First-principles data

* Sc2GaB2 (space group Cmmm, #65): r²SCAN E_hull 85 meV/atom, cohesive energy 5.39 eV/atom, total DOS at the Fermi energy 0.28 per eV per atom, band-structure Sommerfeld coefficient γ_band 3.30 mJ/(mol K²), D_calc 4.53 g/cc
* CrNb3Se6 (space group P6322, #182): r²SCAN E_hull 0.0 meV/atom, cohesive energy 4.82 eV/atom, total DOS at the Fermi energy 0.23 per eV per atom, band-structure Sommerfeld coefficient γ_band 5.3 mJ/(mol K²), D_calc 6.58 g/cc
* CrFe5Co6 (space group Immm, #71): r²SCAN E_hull 39 meV/atom, cohesive energy 4.74 eV/atom, total DOS at the Fermi energy 0.30 per eV per atom, band-structure Sommerfeld coefficient γ_band 8.5 mJ/(mol K²), D_calc 8.25 g/cc
* Pd8P2S (space group C2/m, #12): r²SCAN E_hull 97 meV/atom, cohesive energy 4.23 eV/atom, total DOS at the Fermi energy 0.52 per eV per atom, band-structure Sommerfeld coefficient γ_band 13.4 mJ/(mol K²), D_calc 9.68 g/cc
* Y2In3Ga3 (space group Pmmm, #47): r²SCAN E_hull 60 meV/atom, cohesive energy 3.50 eV/atom, total DOS at the Fermi energy 0.40 per eV per atom, band-structure Sommerfeld coefficient γ_band 7.52 mJ/(mol K²), D_calc 6.94 g/cc
* TiTe (space group P4/nmm, #129): r²SCAN+rVV10 E_hull 44 meV/atom, cohesive energy 4.50 eV/atom, total DOS at the Fermi energy 0.47 per eV per atom, band-structure Sommerfeld coefficient γ_band 2.20 mJ/(mol K²), D_calc 6.44 g/cc, formation energy per atom including spin-orbit coupling -0.780 eV/atom
* Mn5Ru6Ge (space group Cmmm): r²SCAN E_hull 4 meV/atom, cohesive energy 5.01 eV/atom, total DOS at the Fermi energy 0.47 per eV per atom, band-structure Sommerfeld coefficient γ_band 13.4 mJ/(mol K²), D_calc 9.86 g/cc
* Y6Ni2Ge (space group Immm): r²SCAN E_hull 65 meV/atom, cohesive energy 4.60 eV/atom, total DOS at the Fermi energy 0.92 per eV per atom, band-structure Sommerfeld coefficient γ_band 19.62 mJ/(mol K²), D_calc 5.39 g/cc
* Hf2NbVGe2 (space group Immm, #71): r²SCAN E_hull 3 meV/atom, cohesive energy 5.96 eV/atom, total DOS at the Fermi energy 0.42 per eV per atom, band-structure Sommerfeld coefficient γ_band 6.00 mJ/(mol K²), D_calc 10.34 g/cc, formation energy per atom including spin-orbit coupling -0.693 eV/atom
* InZr3Te6 (space group P21/m, #11): r²SCAN+rVV10 E_hull 71 meV/atom, cohesive energy 4.44 eV/atom, total DOS at the Fermi energy 0.27 per eV per atom, band-structure Sommerfeld coefficient γ_band 6.4 mJ/(mol K²), D_calc 6.32 g/cc, formation energy per atom including spin-orbit coupling -0.875 eV/atom
* Ba3Rh4Ge16 (space group I4/mmm): r²SCAN E_hull 33 meV/atom, cohesive energy 4.32 eV/atom, total DOS at the Fermi energy 0.46 per eV per atom, band-structure Sommerfeld coefficient γ_band 25.1 mJ/(mol K²), D_calc 6.89 g/cc
* BaNiCrS3 (space group Cmcm, #63): r²SCAN E_hull 73 meV/atom, cohesive energy 4.46 eV/atom, total DOS at the Fermi energy 0.38 per eV per atom, band-structure Sommerfeld coefficient γ_band 5.34 mJ/(mol K²), D_calc 4.78 g/cc
* Gd2Mo2C3 (space group C2/m): r²SCAN E_hull 0.0 meV/atom, cohesive energy 6.40 eV/atom, total DOS at the Fermi energy 0.24 per eV per atom, band-structure Sommerfeld coefficient γ_band 3.92 mJ/(mol K²), D_calc 8.51 g/cc
* Fe2CuGe2 (space group Pmma, #51): r²SCAN E_hull 52 meV/atom, cohesive energy 4.19 eV/atom, total DOS at the Fermi energy 0.28 per eV per atom, band-structure Sommerfeld coefficient γ_band 3.25 mJ/(mol K²), D_calc 7.88 g/cc; vs expt.: Sommerfeld coefficient = 25.2 mJ/(mol K²) (at a low temperature, from the heat capacity, on a polycrystal)
* Cu2InGe (space group P21/m, #11): r²SCAN E_hull 66 meV/atom, cohesive energy 3.48 eV/atom, total DOS at the Fermi energy 0.30 per eV per atom, band-structure Sommerfeld coefficient γ_band 2.84 mJ/(mol K²), D_calc 7.90 g/cc
* Zr3Se (space group I-4, #82): r²SCAN E_hull 16 meV/atom, cohesive energy 5.68 eV/atom, total DOS at the Fermi energy 0.72 per eV per atom, band-structure Sommerfeld coefficient γ_band 6.76 mJ/(mol K²), D_calc 7.05 g/cc